Task: estimate the r²SCAN result for C3Co3Cr4Zr2 (space group C2/c).
Answer: zirconium 4d occupation number per atom 3.0, barycentre of the filled part of the Zr 4d band referenced to the Fermi energy -3.06 eV, chromium 3d occupation number per atom 5.1, barycentre of the filled part of the Cr 3d band referenced to the Fermi energy -2.53 eV, cobalt 3d occupation number per atom 7.7 and barycentre of the filled part of the Co 3d band referenced to the Fermi energy -2.52 eV

Task: estimate the r2SCAN+rVV10 result for PtS6V2 (space group C2/m).
Answer: bulk resistivity times mean free path along the axis where the product is largest 492 ×10⁻¹⁶ Ω m²

Q: What does r2SCAN+U give for Cs2F4V (space group I4/mmm)?
A: The mean phonon frequency ⟨ω⟩ for Cs atoms is 73 cm⁻¹, the mean phonon frequency ⟨ω⟩ for V atoms is 250 cm⁻¹ and the mean phonon frequency ⟨ω⟩ for F atoms is 236 cm⁻¹.

Q: What does r²SCAN give for PdRhSn4Sr2 (space group Amm2)?
A: The imaginary part of the interband dielectric function at 0.5 eV is 44, the imaginary part of the interband dielectric function at 0.75 eV is 24, the imaginary part of the interband dielectric function at 1 eV is 23, the imaginary part of the interband dielectric function at 1.25 eV is 16, the imaginary part of the interband dielectric function at 1.5 eV is 12 and the imaginary part of the interband dielectric function at 2 eV is 11.

Task: estimate the r²SCAN result for F6GaLiPb (space group P312).
Answer: energy spacing of the two uppermost valence bands 1.65 eV

Task: estimate the GW (G₀W₀@r2SCAN) result for O4STe (space group Ima2).
Answer: calculated smallest valence-to-conduction band separation at the same k-point 5.40 eV, quasiparticle residue at the top of the valence band 0.78, quasiparticle renormalization factor Z at the CBM 0.81, calculated band gap including spin-orbit coupling 4.95 eV and calculated direct gap Eg,dir with spin-orbit coupling included 5.17 eV

Q: What does r2SCAN+rVV10 give for I2OTa (space group C2/m)?
A: The K0 is 44 GPa.

Task: estimate the r2SCAN+rVV10 with HSE06 band edges result for the Bi(01-12)/ML BiOCl contact (remark: this method failed a lab check: a barrier's change between two contacts, against spectra).
Answer: Schottky barrier Φp 3.75 eV

Q: What does r²SCAN give for Au5Cu6In (space group Cmmm)?
A: The unscreened Drude plasma frequency ħω_p is 7.96 eV, the lowest of the three principal unscreened plasma energies is 7.56 eV, the plasmonic FOM (−Re ε/Im ε) at 633 nm is 2.6, the solar absorptivity of the opaque material is 19 %, the daylight transmittance of a 10 nm film is 47 % and the energy width ΔE of the hyperbolic window is 0.00 eV.

Task: estimate the r2SCAN, at 300 K with vibrations result for GeN2Sr2 (space group Cmce).
Answer: V(300 K) from r2SCAN with phonon contributions 19.08 Å³ per atom
Experimentally, GeN2Sr2 (P42/mbc) has a volume of 18.74 Å³/atom (diffraction).

Task: estimate the r²SCAN result for AsCu3S2Se2 (space group Fmm2).
Answer: Cu 3d projected DOS at the Fermi level (states/eV per Cu atom) 0.13, As 4s projected DOS at the Fermi level (states/eV per As atom) 0.072, As 4p projected DOS at the Fermi level (states/eV per As atom) 0.014, Se 4p projected DOS at the Fermi level (states/eV per Se atom) 0.19 and S 3p projected DOS at the Fermi level (states/eV per S atom) 0.15

Q: What does HSEsol give for La3MnO24ReW5 (space group P1)?
A: The calculated band gap Eg is 3.56 eV.

Task: estimate the r²SCAN result for Cs2CdZn2O4 (space group C2/m).
Answer: energy above the hull (EAH) 19 meV per atom, cohesive energy 3.28 eV per atom and crystallographic density Dx 6.06 g/cc

Task: estimate the r2SCAN+U result for Bi2FeO6Ti (space group P1) (at 300 kelvin).
Answer: median mean free path Λ of thermal energy carriers 21 nm, median group velocity of heat-carrying phonons 2.1 km s⁻¹ and κ-weighted median phonon relaxation time 8.3 ps

Task: estimate the r2SCAN+rVV10 and r2SCAN result for AsFS (space group P21/m).
Answer: centre of the most intense infrared absorption band 521 cm⁻¹, integrated intensity of the strongest infrared absorption band 312 km/mol, IR intensity summed over all modes 735 km/mol and highest polar longitudinal optical phonon frequency 596 cm⁻¹

Task: estimate the r2SCAN shifted to the HSE06 gap result for FLaPo (space group P63/mmc).
Answer: calculated onset–gap separation (E_onset − E_gap) 0.08 eV, direct absorption edge (α = 10 μm⁻¹) 2.50 eV, α_dir(589 nm) 3.3 per μm and maximum theoretical PV efficiency for a 0.5-micrometer-thick absorber (direct absorption only) 28.5 %

Q: What does r²SCAN give for amorphous Fe56B22P22 (remark: a learned potential made the glass)?
A: The cv (harmonic, 500 K) is 0.573 J/(g K) and the cv (harmonic, 600 K) is 0.586 J/(g K).

Q: What does r2SCAN+U give for orthorhombic gadolinium nickelate?
A: The formation energy from the elements is -2.45 eV per atom.

Q: What does GGA-PBEsol give for MgO6Zn5 (space group P-3m1) (ε_[0001] = +0.5%, uniaxial)?
A: The calculated band gap Eg is 1.24 eV.

Q: What does r2SCAN+rVV10 give for copper ditelluride (space group Pnnm)?
A: The unscreened Drude plasma frequency ħω_p is 4.63 eV, the lowest of the three principal unscreened plasma energies is 4.20 eV, the lowest-energy plasmon is 17.00 eV, the plasmonic FOM (−Re ε/Im ε) at 633 nm is 0.16, the solar absorptivity of the opaque material is 46 % and the daylight transmittance of a 10 nm film is 29 %.

Q: What does r2SCAN+U give for the (001) facet of CaO3V (space group P-1) (outermost layer Ca, subsurface 3 O)?
A: The surface energy σ is 0.97 J/m^2.

Task: estimate the r2SCAN+rVV10 result for Np2PaRb2Se6 (space group C2/m).
Answer: electron effective mass 2.80 m_e

Task: estimate the r2SCAN+U shifted to the HSE06 gap result for Sr2V3O8(OH) (space group P21/m).
Answer: RI at 589 nm (along b) 1.97, principal refractive index at 589 nm (axis close to the bc-plane normal) 1.99 and refractive index n for 589 nm light polarised at 6° to the c axis 2.08

Q: What does r2SCAN+U give for CuO10P2Ti2 (space group P21/c)?
A: The energy above the hull (EAH) is 0.0 meV per atom and the crystallographic density Dx is 3.73 g/cc.
Experimentally, CuO10P2Ti2 (P21/c) has a density of 3.71 g/cm³ (α, powder).